Simulation summary

At the r2SCAN+rVV10 with HSE06 band edges level, a film of InGaN₂(100) [Pmc2₁] [wurtzite (11-20)] on Be₂C(111) [Fm-3m] shows a VBO (InGaN₂ − Be₂C) of -1.40 eV and a CBO (InGaN₂ − Be₂C) of -1.71 eV. At the r2SCAN level, the Ca 2p core level of tetragonal CaCu₂Al₂ [I4/mmm, no. 139] (reference: calcium, in space group 225) shows a Fermi-referenced EB of 345.09 eV, a ΔBE of -1.11 eV, a core-level shift excluding final-state screening of -1.60 eV and a final-state contribution to the CLS of 0.49 eV. According to r2SCAN with HSE06's shift, a-(In₂O₃)₀.₆₉₅(ZnO)₀.₂₀₃(SiO₂)₀.₁₀₂ (remark: a learned potential made the glass) has a real part of the refractive index at 633 nm of 2.091. According to r2SCAN + spin-orbit coupling, holes in CoB [Pnma] (remark: The undoped crystal's own electrons and holes change the coefficient by 10 μV/K or more up to 10²¹ per cm³ at 300 K, up to 10²¹ at 600 K and up to 10²¹ at 900 K, and the second set's often at heavier doping and lower temperature too. Those values, of which some even have their sign reversed, hang on the overlap, and on giving electrons and holes the same relaxation time. r2SCAN can close a real gap. HSE06 gives these bands a gap of 0.11 eV) has a maximum PF/τ at 300 K of 18 ×10¹⁰ W/(m K² s), a maximum PF/τ at 600 K of 16 ×10¹⁰ W/(m K² s) and a maximum PF/τ at 900 K of 2.6 ×10¹⁰ W/(m K² s). At the HSE06 level, a N substitutional on O in α-quartz germanium(IV) oxide [P3₁21, no. 152] shows an ε(0/−) − Ev of 3.49 eV and an Ec − ε(0/−) of 1.97 eV. According to r2SCAN+U+rVV10 shifted to the HSE06 gap, cubic Cs₂RbCrCl₆ [Fm-3m, no. 225] has a threshold energy for direct absorption of 10 per micrometer of 4.92 eV, an absorption coefficient at 589 nm from direct transitions of 0.00 per μm and a η_max of an ideal 0.5 μm thick solar cell (direct transitions only) of 0.0 %. At the r2SCAN+rVV10 level, cubic ordered Mg₀.₇₅Zn₀.₂₅Po [P-43m, no. 215] shows an n-type DOS effective mass of 0.091 m_0, a Nc at 300 K of 6.9e+17 cm⁻³, an energy separation between the two lowest conduction bands of 1.36 eV, a hole effective mass mp* of 0.75 m_0, a hole DOS effective mass of 2.5 m_0 and an effective density of states for holes at T = 300 K of 9.8e+19 cm⁻³. At the r2SCAN level, rhombohedral MgB₂N₂ [R-3m, no. 166] shows a modulus of elasticity in shear of 238 GPa and a Young's modulus of 547 GPa. At the rev-vdW-DF2 level, tetragonal calcium dicarbide [P4₂/mnm, no. 136] (remark: without LO-TO splitting) shows a highest phonon wavenumber at q = 0 (without LO–TO splitting) of 1896 cm^-1. As measured, CaC2 (I4/mmm) has a highest zone-centre phonon of 1864 cm⁻¹ (powder, Raman at room temperature). At the r2SCAN level, NbPd6Te [P4/mmm] shows an imaginary part of the dielectric constant due to interband transitions at 3 eV of 20 and an imaginary part of the dielectric constant due to interband transitions at 5 eV of 7.7. At the r2SCAN with HSE06 band edges level, an O substitutional on Bi in tetragonal Zr₂Pt₂GaBi [I-42d, no. 122] (at the chemical potential limit most favorable to the defect) shows an E_f(q = 0, EF = E_VBM) of 5.26 eV, an E_f(q = -1, EF = E_VBM) of 5.58 eV and an E_f(q = -3, EF = E_VBM) of 7.32 eV. At the AM05 level, rhombohedral barium hexafluoroiridate(IV) [R-3m, no. 166] shows a DOS near EF (about ±0.2 eV) of 0.951 states/eV per atom, a spin polarization around the Fermi energy of -97.10 % and a highest spin magnetic moment among all atomic sites of 0.694 μB. According to r2SCAN, scheelite-type calcium molybdenum oxide has an occupation n_4d per Mo atom of 3.4, a centroid of the occupied Mo 4d PDOS (E_VBM = 0) of -3.81 eV, an occupation n_2p per O atom of 4.9 and a centroid of the occupied O 2p PDOS (E_VBM = 0) of -2.05 eV. According to r2SCAN, a-As₂₈Se₇₂ (at.%) (remark: a learned potential made the glass) has a static dielectric constant of 9.960. According to r2SCAN, K2AcNpO6 [P21/c] has an electric field gradient Vzz at K of -1.07 ×10²¹ V/m², a quadrupole asymmetry parameter for potassium of 0.82, a K quadrupolar coupling constant CQ (absolute value) of 1.56 MHz, a K NQR frequency ν_NQR (highest line) of 0.860 MHz, an electric field gradient Vzz at Ac of 3.57 ×10²¹ V/m² and a quadrupole asymmetry parameter for actinium of 0.47. At the r2SCAN level, tetragonal LaNbSi [P4/nmm, no. 129] shows an average net Bader charge per La atom of 1.13 e, an average net Bader charge per Nb atom of 0.53 e and an average net Bader charge per Si atom of -1.67 e. At the r2SCAN level, tetragonal TiNi₉Ga₂ [P4/mmm, no. 123] shows a CIE L* of 84, a CIELAB a* of 2, a CIELAB b* of 3 and a chroma in the CIE L*a*b* colour space of 4. According to r2SCAN+rVV10 with HSE06 band edges, a Fe substitutional on Mg in Y₂MgSe₄ spinel has a number of unpaired electrons per defect of charge +1 of 5 and a number of unpaired electrons per defect of charge 0 of 4. At the r2SCAN level, rhombohedral RhPt₂Ag [R-3m, no. 166] shows a (ρλ)_max (worst transport axis) of 12.3 ×10⁻¹⁶ Ω m² and a spin polarization of the current of 3 %. According to r2SCAN, monoclinic Cd₁₅PdO₈Te₈ [C2, no. 5] has a computed energy band gap of 0.0 eV. At the r2SCAN level, rhombohedral La₃Ir₇Zn₂ [R-3m, no. 166] shows an average net Bader charge per La atom of 1.55 e, an average net Bader charge per Ir atom of -0.76 e and an average net Bader charge per Zn atom of 0.34 e. At the r2SCAN with HSE06 band edges level, a Sc-on-W antisite in monoclinic ScWN₃ [P2₁/m, no. 11] (reservoirs: phases into which the host would decompose) (remark: further charges may be stable) shows an E_f(q = +2, EF = E_VBM) of 0.71 eV, an E_f(q = +1, EF = E_VBM) of 2.04 eV, an E_f(q = 0, EF = E_VBM) of 3.70 eV, an E_f(q = -1, EF = E_VBM) of 5.26 eV and an E_f(q = -2, EF = E_VBM) of 7.17 eV. At the r2SCAN level, SrAu3Ga5 [Cmcm] shows an electric field gradient Vzz at Sr of 1.73 ×10²¹ V/m², a quadrupole asymmetry parameter for strontium of 0.31, a Sr quadrupolar coupling constant CQ (absolute value) of 12.7 MHz and a Sr NQR frequency ν_NQR (highest line) of 2.11 MHz. At the r2SCAN level, tetragonal ScTi₃Rh₄ [P4/mmm, no. 123] shows an imaginary part of the dielectric constant due to interband transitions at 0.5 eV of 41, an imaginary part of the dielectric constant due to interband transitions at 0.75 eV of 31, an imaginary part of the dielectric constant due to interband transitions at 1 eV of 26, an imaginary part of the dielectric constant due to interband transitions at 1.25 eV of 28, an imaginary part of the dielectric constant due to interband transitions at 1.5 eV of 22 and an imaginary part of the dielectric constant due to interband transitions at 2 eV of 15.